Calculated properties

When ordered MoSe0.5S1.5 (space group #187) (temperature: 600 K) is calculated with r²SCAN+rVV10, the lattice component of thermal conductivity (κl) is 27 W/m·K, the kL (no isotope scattering) is 30 W/m·K, the lattice thermal conductivity at a grain size of 100 nm is 16 W/m·K, the lattice heat diffusivity is 13 mm²/s, the volumetric heat capacity at constant volume is 2.13 MJ/(m³ K) and the heat-capacity-weighted anharmonic phonon linewidth as a percentage of frequency is 0.50.

We ran r²SCAN+rVV10 on WMoRuCo5 (space group C2) and found that its D(E) averaged from about 0.4 eV below to about 0.4 eV above EF is 0.832 states/eV per atom.

We ran HSE06 on neutral N in an interstitial position in SrMgAlSn2 (space group #119) (45-atom cell, μi = μi(pure element)) (remark: doubtful: it includes the strain energy of another functional's geometry) and found that its defect formation energy is 0.01 eV.

We ran r²SCAN on Mn4C (space group Pm-3m) and found that its stabilisation energy of non-collinear magnetic order with respect to the lowest-energy collinear order is 56.0 meV per magnetic atom, its energy lowering due to spin noncollinearity with the structure frozen is 49.5 meV per magnetic atom, its E(lowest coplanar or collinear) − E(noncoplanar) is 0.0 meV per magnetic atom, its energy gain of the lowest magnetic state found (collinear or noncollinear) over the trial's own order is 56.0 meV per magnetic atom, its angle between the nearest non-collinear spins is 148 degrees and its net magnetic moment per magnetic atom with unconstrained spin directions is 0.77 Bohr magnetons.

We ran r²SCAN on ordered ZrIn0.8Ga0.2 (space group #123) and found that its shear modulus is 55.8 GPa, its E is 142 GPa, its negative ratio of transverse to axial strain is 0.27, its calculated density is 7.68 g cm⁻³, its bulk modulus (K) is 102 GPa and its universal anisotropy index A^U is 0.70.

When Ca2Ni2In (space group Immm) is calculated with r²SCAN, the interband imaginary permittivity ε″ at 0.5 eV is 41, the interband imaginary permittivity ε″ at 0.75 eV is 22, the interband imaginary permittivity ε″ at 1 eV is 23, the interband imaginary permittivity ε″ at 1.25 eV is 18, the interband imaginary permittivity ε″ at 1.5 eV is 17 and the interband imaginary permittivity ε″ at 2 eV is 16.

When Cr in an interstitial position in tetragonal PbTiO3 is calculated with HSE06 (remark: further charges may be stable), the (+6/+3) transition level above the valence band is 0.19 eV, the (+6/+3) transition level below the conduction band is 2.93 eV, the (+3/+2) triple donor level above the valence band is 0.76 eV and the (+3/+2) triple donor level below the conduction band is 2.36 eV.

We ran r²SCAN on MnNiCuAl (space group #216) and found that its per-atom electron population of the occupied Mn(3d) states is 5.6, its manganese 3d band centre (filled states only, Fermi level at zero) is -3.00 eV, its per-atom electron population of the occupied Ni(3d) states is 8.9, its nickel 3d band centre (filled states only, Fermi level at zero) is -2.14 eV, its per-atom electron population of the occupied Cu(3d) states is 9.7 and its copper 3d band centre (filled states only, Fermi level at zero) is -3.76 eV.

When C13H10N2O (space group #4) is calculated with r²SCAN+rVV10, the formation energy per atom is -0.10 eV/atom.

When Sc4CuZn (space group #123) is calculated with r²SCAN, the average Bader charge of Cu is -1.83 e and the average Bader charge of Zn is -1.69 e.

We ran r²SCAN shifted to the HSE06 gap on Lu(CH3ON)2(HCO2)3 (space group C2) and found that its RI at 589 nm (vibration direction 25° from a) is 1.60, its RI at 589 nm (44° from the c axis) is 1.65 and its refractive index along the b axis at 589 nm is 1.65.

We ran PET-OMat-S (machine-learned potential) on CrRh (space group #51) and found that its formation energy per atom is -0.09 eV/atom.

We ran r²SCAN+rVV10 on I41md NbAs(001) on C2/m CoGe(110) and found that its smallest cross-interface atomic separation is 2.31 Å.

We ran r²SCAN on Gd2OSeF2 (space group #176) (temperature: 600 K) and found that its median mean free path Λ of thermal energy carriers is 13 nm, its median group velocity of heat-carrying phonons is 2.2 km/s and its median lifetime of heat-carrying phonons is 5.8 ps.

When rock-salt LaS (space group #225) is calculated with PET-OMat-S (machine-learned potential), the longitudinal sound velocity vl (polycrystalline) is 4.614 km/s, the transverse sound velocity vt of the polycrystalline aggregate is 2.354 km/s and the Debye characteristic temperature from elastic data is 267.1 K. Experimentally, it has a Debye temperature of 276 K (calorimetric, low-temperature specific heat).

When CuScSnTe3 (space group #63) is calculated with r²SCAN+rVV10, the pressure coefficient of the band gap dE_g/dP is -14.3 meV/GPa, the calculated band-gap deformation potential dE_g/d ln V is 0.71 eV, the calculated logarithmic volume derivative of the minimum direct bandgap is -0.26 eV and the bulk modulus (K) is 49.4 GPa.

When Sr2N (space group #166) is calculated with r²SCAN, the calculated density is 3.52 g cm⁻³, the E_hull (compound itself excluded from the hull) is -95 meV per atom, the atomisation energy per atom is 3.48 eV/atom and the DOS at the Fermi level is 0.29 per eV per atom. As measured, it has a density of 3.547 g/cm³ (X-ray).

When LaPtCuSi2 (space group #119) is calculated with r²SCAN, the volume-specific absorption cross-section σ_abs/V of a small sphere in H₂O (400–700 nm) is 19 μm²/μm³ and the volume-specific absorption cross-section σ_abs/V of a small sphere in H₂O (700–1350 nm) is 7.9 μm²/μm³.

When Al4VO7 (space group #63) (temperature: 300 K) is calculated with r²SCAN+U, the median mean free path Λ of thermal energy carriers is 66 nm, the median group velocity of heat-carrying phonons is 3.8 km/s and the median lifetime of heat-carrying phonons is 16 ps.

When the Pm-3m HoRh(110)/Fm-3m cadmium fluoride (111) interface is calculated with r²SCAN+rVV10 (remark: this method failed a lab check: work of separation), the work of separation W_sep is 2.00 J m⁻².

We ran r²SCAN on LaCuIn2 (space group #139) and found that its shear modulus is 32.1 GPa, its E is 81.9 GPa, its negative ratio of transverse to axial strain is 0.28, its calculated density is 7.54 g cm⁻³, its bulk modulus (K) is 60.5 GPa and its universal anisotropy index A^U is 0.08.

When La2PtSn2 (space group #12) is calculated with r²SCAN, the real relative permittivity (n² − k²) at 633 nm is 5.0 and the ε2 at 633 nm is 19.

We ran r²SCAN on Ni6CuGa5 (space group #65) and found that its hyperbolic bandwidth is 0.00 eV and its average interband ε₂ between 800 and 2500 nm is 9.4.

We ran optB88-vdW on Ta2W3C2N3 (space group Amm2) (-3% biaxial strain in the (010) plane) and found that its D(E) averaged from about 0.2 eV below to about 0.2 eV above EF is 0.197 states/eV per atom.